First-principles data

Q: What does r2SCAN meta-GGA give for NiNa₃H₅ in Cmcm, No. 63?
A: The second-order elastic constant C44 is 26.1 GPa, the second-order elastic constant C55 is 24.7 GPa and the second-order elastic constant C66 is 18.6 GPa.

Task: estimate the r2SCAN+rVV10 result for HgCs₂Se₂ in Pbam, No. 55.
Answer: slope of Eg versus pressure 56.4 meV/GPa, calculated volume deformation potential of the band gap aV -0.89 eV, calculated dE_g^dir/d ln V -1.07 eV and bulk modulus 15.8 GPa

Task: estimate the r2SCAN meta-GGA result for Ru₂CaP₂ in I4/mmm, No. 139.
Answer: 1D u_rms(Ca) at 298 K 0.089 Å, 1D u_rms(Ru) at 298 K 0.064 Å and 1D u_rms(P) at 298 K 0.072 Å

Task: estimate the r2SCAN meta-GGA result for ZnCdMgO₃ in P3m1, No. 156 (uniaxially strained by +1.5% along [11̄00]).
Answer: average transverse strain -0.528 %

Task: estimate the r2SCAN+rVV10 result for RbGaHfSe3 in P21/m.
Answer: effective electron mass in the b direction 0.25 m_e and electron effective mass along the a axis 0.98 m_e

Q: What does r2SCAN meta-GGA give for AgSrF₄ in C2/m, No. 12?
A: The TCW is -0.31 K.

Task: estimate the r2SCAN meta-GGA result for RhPd6Pt12 in R-3.
Answer: magnetization M 0.40 μ_B/atom

Q: What does MACE-MPA-0 (machine-learned potential) give for SrSiTeO₆ in P6̄c2, No. 188?
A: The lowest optical-branch frequency at the BZ center (negative for an imaginary mode) is 55.13 cm-1.

As measured, ZrB12 (Fm-3m) has a C44 of 265 GPa (low-temperature measurement).
Q: What does vdW-DF3-opt2 give for ZrB₁₂ in Fm3̄m, No. 225?
A: The C33 is 440 GPa, the C44 is 254 GPa and the C66 is 254 GPa.

Q: What does r2SCAN+rVV10 give for Cs2CeSc2Se6 in C2/m?
A: The G is 18.0 GPa, the elastic modulus (E) is 46.0 GPa, the Poisson's ratio σ is 0.27, the density is 4.55 g/cm^3, the bulk modulus is 33.9 GPa and the universal elastic anisotropy (AU) is 0.91.

Experiment gives GaSe (phase not stated) a surface ionisation energy of 5.4 eV.
Q: What does r2SCAN+rVV10 give for a freestanding sheet of delta-GaSe in P6₃mc, No. 186 (layer count 3)?
A: The surface ionisation energy is 5.56 eV.

Task: estimate the r2SCAN with HSE06 band edges result for Sr vacancy in SrMgNiH4 in P213.
Answer: luminescence band width at room temperature for capture of an electron by the defect with charge -1 0.42 eV